rhombohedral NaBa$_3$CaB$_3$N$_6$ in R$\bar{3}$m, #166 by an estimate of Ce³⁺'s light (PBEsol ΔSCF and a learned potential's force constants) => estimated Stokes shift of Ce³⁺ 0.30 eV, estimated width of each of Ce³⁺'s two emission bands at 300 K 232 meV
Suzuki-type Li$_6$MgBr$_8$, (110) facet by DFT-r2SCAN => surface energy 0.25 J/m²
tetragonal W$_2$IrB$_2$ in P4/mbm, #127 by DFT-r2SCAN (remark: metallic, and in good metals electrons carry most of the heat) => bulk over shear modulus 1.69, longitudinal sound speed 6.13 km/s, transverse sound speed 3.52 km/s, mean sound speed 3.91 km/s, Debye temperature 519 K, minimum lattice thermal conductivity 1.5 W/(m K)
SrCu2S2 in Pnma by DFT-r2SCAN => rms displacement at 298 K (S, a) 0.095 Å, rms displacement at 298 K (S, b) 0.091 Å, rms displacement at 298 K (S, c) 0.085 Å